{"formula": "PtHg", "case": "(110) film, about 8 Å thick", "xc": "WC", "work function Φ [eV]": 4.88}
{"formula": "BaSrCa2Ni", "sg": "P4/mmm", "xc": "DFT (r2SCAN)", "reflectance dip wavelength [nm]": 570, "R_min at the reflectivity dip [%]": 47}
{"formula": "hexagonal antiperovskite Ba3BiN", "case": "bismuth 4f core state, reference: bismuth, in space group 166", "xc": "DFT (r2SCAN)", "binding energy relative to the valence band maximum [eV]": 155.67, "core-electron binding energy shift (ΔCEBE) [eV]": -1.33, "initial-state shift [eV]": -1.58, "core-hole screening contribution to the binding energy shift [eV]": 0.24}
{"formula": "MgCdGe2As4", "sg": "No. 82", "case": "(001) surface plane, top layer a half-occupied layer of CdGe, then 2 As, from the bulk band edges", "xc": "hybrid DFT (HSE06)", "E_vac − E_VBM [eV]": 5.17}
{"formula": "SrTiIrO6", "sg": "No. 149", "case": "T = 600 K", "xc": "DFT (r2SCAN)", "50% thermal conductivity accumulation frequency at 100 nm grain size [cm^-1]": 60, "90% thermal conductivity accumulation frequency at 100 nm grain size [cm^-1]": 162}
{"formula": "Mn2FeAuN", "sg": "No. 123", "xc": "DFT (r2SCAN)", "bulk modulus B_0 [GPa]": 165}
{"formula": "V2Co9Ga", "sg": "No. 123", "xc": "DFT (r2SCAN)", "reflectivity (450 nm) [%]": 62, "reflectivity (550 nm) [%]": 66, "reflectivity (633 nm) [%]": 69, "reflectivity (650 nm) [%]": 69}
{"formula": "ZrOSCl6", "sg": "No. 14", "xc": "r2SCAN+rVV10", "energy above the ground-state hull [meV/atom]": 14, "crystal binding energy relative to isolated atoms [eV atom⁻¹]": 3.71, "calculated density [g/cm³]": 2.34}
{"formula": "RbOH (rubidium hydroxide)", "sg": "No. 36", "xc": "DFT (r2SCAN)", "average Bader volume per Rb atom [Å3]": 25.8, "average Bader volume per O atom [Å3]": 19.1, "average Bader volume per H atom [Å3]": 2.2}
{"formula": "FrAgF5", "sg": "No. 12", "case": "+2% isotropic strain within the (010) plane", "xc": "PET-MAD-S 1.6 (machine-learned potential)", "V/N [Å3/atom]": 19.0}
{"formula": "NdAlO3(11-20) (R-3c)/YFeO3(100) (Pnma) stack", "xc": "r2SCAN+rVV10", "work of separation (WoS) [J/m^2]": 2.99, "shortest interfacial contact distance [Å]": 1.86, "interface dipole (ID) [eV]": 0.426}
{"formula": "β-Ga2O3/β-Al0.5In0.5GaO3 on β-Al0.5In0.5GaO3(010)", "xc": "a dielectric-dependent hybrid + SOC", "conduction band discontinuity ΔE_c (positive if higher in β-Al0.5In0.5GaO3) [eV]": 0.0196, "calculated band gap of β-Ga2O3 [eV]": 4.80, "calculated band gap of β-Al0.5In0.5GaO3 [eV]": 4.68}
{"formula": "CuMg2(PO4)2", "sg": "No. 2", "case": "T = 300 K", "xc": "DFT (r2SCAN)", "50% thermal conductivity accumulation frequency at 100 nm grain size [cm^-1]": 107, "90% thermal conductivity accumulation frequency at 100 nm grain size [cm^-1]": 238}
{"formula": "Y6BiO12", "sg": "No. 148", "case": "-1.5% isotropic strain within the (11-20) plane", "xc": "DFT (PBEsol)", "minimum optical phonon frequency ω_min at the Γ point (imaginary modes negative) [cm^-1]": 122.5}
{"formula": "MgNiPtZn", "sg": "No. 119", "xc": "DFT (r2SCAN)", "bulk modulus B_0 [GPa]": 147}
{"formula": "2H-molybdenum diselenide", "case": "after r2SCAN+rVV10 structural relaxation", "xc": "DD-r2SCANH with spin-orbit coupling", "calculated E_g^dir [eV]": 1.74, "measured": "smallest direct gap 1.55 eV (single crystal, 300 K, A exciton transition energy, exciton binding not added, piezoreflectance)"}
{"formula": "C30H36N2O2", "sg": "No. 2", "xc": "r2SCAN+rVV10", "energy above the ground-state hull [meV/atom]": 109, "crystal binding energy relative to isolated atoms [eV atom⁻¹]": 4.87, "calculated density [g/cm³]": 1.31}
{"formula": "eta′-Cu6Sn5", "xc": "rev-vdW-DF2", "bulk modulus B_0 [GPa]": 84, "measured": "bulk modulus 84.4 GPa (ultrasonic pulse-echo)"}
{"formula": "MnRh2Ir5", "sg": "No. 139", "xc": "DFT (r2SCAN)", "unscreened Drude plasma frequency ħω_p [eV]": 5.92, "lowest principal unscreened plasma frequency [eV]": 4.44, "plasmonic quality factor −ε_1/ε_2 at 633 nm": 0.57, "fraction of incident sunlight absorbed by an opaque specimen [%]": 23, "VLT (10 nm film) [%]": 9, "width of the photon-energy range with hyperbolic dispersion [eV]": 0.00}
{"formula": "Ga2TeSe", "sg": "No. 186", "xc": "DFT-LDA", "V/N [Å3/atom]": 26.2}
{"formula": "Mg3Ir", "sg": "No. 185", "xc": "PBEsol + SOC", "electron-phonon resistivity at 300 K [μΩ-cm]": 15.0}
{"formula": "HgZn3Te4", "sg": "Pmn21", "case": "(110) surface", "xc": "r2SCAN+rVV10", "surface energy γ [J/m^2]": 0.34}
{"formula": "GdCl2 (gadolinium dichloride)", "sg": "No. 160", "xc": "r2SCAN+rVV10", "V/N [Å3/atom]": 26.0}
{"formula": "AlB3N4", "sg": "Cm", "case": "-0.8% uniaxial strain along [100]", "xc": "hybrid DFT (HSE06)", "calculated smallest direct gap [eV]": 4.444}
{"formula": "Zr32C31", "sg": "No. 221", "xc": "DFT (r2SCAN)", "mean Bader charge on zirconium atoms [e]": 1.96, "mean Bader charge on carbon atoms [e]": -2.02}
{"formula": "α-GeTe", "sg": "R3m", "case": "+0.5% uniaxial strain along [1-100]", "xc": "hybrid DFT (HSE06)", "minimum optical phonon frequency ω_min at the Γ point (imaginary modes negative) [cm^-1]": 103.2}
{"formula": "Sc5Mo", "sg": "No. 8", "xc": "DFT (r2SCAN)", "density of electronic states at ε_F [per eV per atom]": 0.70}
{"formula": "C16H38I2N4O2", "sg": "P-1", "xc": "r2SCAN+rVV10", "abs(C_Q) for I [MHz]": 98.5, "highest NQR transition frequency for I [MHz]": 27.6}
{"formula": "MnPd12Sb3", "sg": "P4/mmm", "xc": "DFT (r2SCAN)", "N(E_F) including spin-orbit coupling [per eV per atom]": 0.29}
{"formula": "ZnZrIrNi", "sg": "No. 216", "case": "using the MgZrIrNi cell parameters", "xc": "SevenNet-l3i5 (machine-learned potential)", "minimum optical phonon frequency ω_min at the Γ point (imaginary modes negative) [cm^-1]": 55.71}
{"formula": "Na3Li(SO4)2·6H2O", "sg": "No. 161", "xc": "vdW-DF2", "V/N [Å3/atom]": 10.0}
{"formula": "a-Ge0.44Te0.32Se0.24", "xc": "r2SCAN+rVV10", "remark": "a learned potential made the glass", "harmonic heat capacity at 500 K [J/g·K]": 0.268, "harmonic heat capacity at 600 K [J/g·K]": 0.269}